Formula & Space group & Theory & Calculated Eg (direct) [eV] & expt. \\
\hline
MgZnO2 & P-4m2 & B3LYP & 3.866 & MgZnO2 (alloy, P63mc): band gap 4.5 eV (film) \\